| compound | space group | case | experiment | method | remark | result |
|---|---|---|---|---|---|---|
| BaPtBi2 | Cmmm | - | - | r2SCAN+rVV10 | - | average volume per atom 30.7 Å³ per atom |
| VAgAl2 | P4/mmm | - | - | r2SCAN | - | main component Vzz of the EFG tensor at V 2.44 ×10²¹ V/m²; ηQ(V) 0.00; size of the V NMR quadrupolar coupling CQ 3.06 MHz; highest nuclear quadrupole resonance frequency of vanadium 0.657 MHz; main component Vzz of the EFG tensor at Ag 2.30 ×10²¹ V/m²; ηQ(Ag) 0.00 |
| Rb2CaCuF6 | P4/mmm | - | - | r2SCAN | - | magnetic moment 0.00 μ_B/atom |
| Ga4SbAs3 | P-43m | - | - | r2SCAN+rVV10 | - | average volume per atom 23.9 Å³ per atom |
| BaPd3Zn2 | P6/mmm | - | - | r2SCAN | - | G 45 GPa; E 116 GPa |
| Cd4Hg2S4TeSe | P1 | +4.5% biaxial strain in the (001) plane, other dimensions held | - | r2SCAN | - | strain-induced change in total energy 38.22 meV per atom; direction-averaged in-plane stress σip (positive for tension) 4.452 GPa |
| MoSb2O6 | P-1 | holes | - | r2SCAN with spin–orbit coupling | - | thermoelectric power (TEP) at 600 K with doping of 1e+18 per cubic centimetre 706 uV/K; thermoelectric power (TEP) at 600 K with doping of 1e+19 per cubic centimetre 507 uV/K; thermoelectric power (TEP) at 600 K with doping of 1e+20 per cubic centimetre 310 uV/K; thermoelectric power (TEP) at 600 K with doping of 1e+21 per cubic centimetre 117 uV/K |
| Ta2Nb2As5P3 | Cm | neutral As on the P site (As_{P}) (next to 3 As, 2 Nb and 1 Ta), 36-atom cell, from the pure elements | - | r2SCAN | - | energy of formation 0.27 eV |
| gallium(II) chloride | Pnna | - | - | r2SCAN+rVV10 | - | bulk modulus B 17 GPa |
| Sc4Pd15Sn | P4/mmm | - | - | r2SCAN | - | mean atoms-in-molecules (AIM) basin volume for Sc 9.9 Å³; mean atoms-in-molecules (AIM) basin volume for Pd 17.3 Å³; mean atoms-in-molecules (AIM) basin volume for Sn 15.4 Å³ |
| C14 HfMn2 | - | - | formation enthalpy -60.9 kJ/mol (powder, high-temperature direct synthesis calorimetry) | HSE06, corrected for spin-orbit coupling | - | E_form 0.00 eV atom⁻¹ |
| CsRb2Al3F12 | R-3m | - | - | r2SCAN with spin–orbit coupling | - | spin-splitting energy ΔE (VB) 0.00 meV; k-linear spin-splitting coefficient of the valence band 0.00 eV Å; CB spin splitting 0.00 meV; linear spin-splitting coefficient of the conduction band 0.00 eV Å |
| GaAlF6 | R-3 | - | - | r2SCAN | - | Ga c-axis RMS displacement at 298 K 0.064 angstrom; root mean square atomic displacement (Ga, ⊥ c, 298 K) 0.066 angstrom; Al c-axis RMS displacement at 298 K 0.065 angstrom; root mean square atomic displacement (Al, ⊥ c, 298 K) 0.068 angstrom; F c-axis RMS displacement at 298 K 0.093 angstrom; root mean square atomic displacement (F, ⊥ c, 298 K) 0.090 angstrom |
| AsSe2 | C2/m | - | - | r2SCAN+rVV10 | - | ΔE_hull 41 meV per atom; atomisation energy per atom 2.89 eV atom⁻¹; crystal density 5.04 g/cm³ |
| a-Ge–Si–Te (7 at.% Ge, 31 at.% Si and 62 at.% Te) | - | - | - | r2SCAN with HSE06's shift | a learned potential made the glass | real part of the refractive index at 1550 nm 3.102 |
| Y5Sc3Se8 | R-3m | - | - | r2SCAN | - | calculated band gap Eg 0.00 eV |
| Sn2CGe | P63mc | -3.6% biaxial strain in the (10-10) plane, other dimensions held | - | PET-OMat-S (machine-learned potential) | - | wavenumber of the lowest-lying optical phonon at the Brillouin zone centre (negative if imaginary) 37.53 cm⁻¹ |
| YZr4S8 | R-3m | - | - | r2SCAN | - | main component Vzz of the EFG tensor at Y -0.88 ×10²¹ V/m²; ηQ(Y) 0.00 |
| CaY2ZrO6 | R3 | (11-20) face, O termination above O and O, from the bulk band edges | - | HSE06 | - | surface ionization energy 7.32 eV |
| Sr3Ti2O7(001) (I4/mmm)/Cs2HgO2(001) (I4/mmm) junction | - | - | - | r2SCAN+rVV10 | - | work of interfacial separation 0.314 J/m2; shortest distance across the interface 2.63 angstrom; dipole-induced potential shift at the interface 0.924 eV |
| MgBe2N2 | P-3m1 | at 600 K | - | r2SCAN | - | lattice thermal conductivity 18 W m-1 K-1; lattice thermal conductivity without isotope scattering 18 W m-1 K-1; phonon thermal conductivity κph in grains of size 100 nm 15 W m-1 K-1; lattice thermal diffusivity 3.8 mm²/s; ρc_v 4.66 MJ/(m³ K); anharmonic linewidth/frequency (heat-capacity-weighted, %) 1.8 |
| C14H17ClN2OS2 | P-1 | - | - | r2SCAN+rVV10 shifted to the HSE06 gap | - | long-wavelength refractive index 1.82; high-frequency relative permittivity 3.30; index of refraction n for 589 nm light 1.87; static electronic birefringence 0.262; optical birefringence at 589 nm 0.307; Abbe no. 21 |
| CsMn2GeI8 | C2/m | - | - | r2SCAN+U+rVV10 | - | Cs 5p PDOS per atom integrated over occupied states 6.0; mean energy of the filled cesium 5p states measured from the Fermi level -7.65 eV; Mn 3d PDOS per atom integrated over occupied states 5.2; mean energy of the filled manganese 3d states measured from the Fermi level -3.97 eV; Ge 4s PDOS per atom integrated over occupied states 1.8; mean energy of the filled germanium 4s states measured from the Fermi level -7.40 eV |
| tantalum diselenide | R-3m | +2.25% shear strain between [1-100] and [11-20] | - | HSE06+D3(BJ) | without LO-TO splitting | maximum zone-center phonon frequency (no LO-TO splitting) 289 cm⁻¹ |